Values from experiment

- FeH5C2SN2O2 (P21/c, Z = 4, 100 K, diffraction): volume of the conventional unit cell (measured) 612.6 Å³, or 11.78 Å³ per atom
- C8H4F4N2O (P-1, 38 atoms per cell, 296 K, diffraction): volume of the conventional unit cell (measured) 418.4 Å³, or 11.01 Å³ per atom
- CF (I41/a, 128 atoms per cell, 125 K, diffraction): volume of the conventional unit cell (measured) 1616 Å³, or 12.62 Å³ per atom
- CaCO3 (R-3c, hexagonal axes, Z = 6, diffraction): volume of the conventional unit cell (measured) 367.9 Å³, or 12.26 Å³ per atom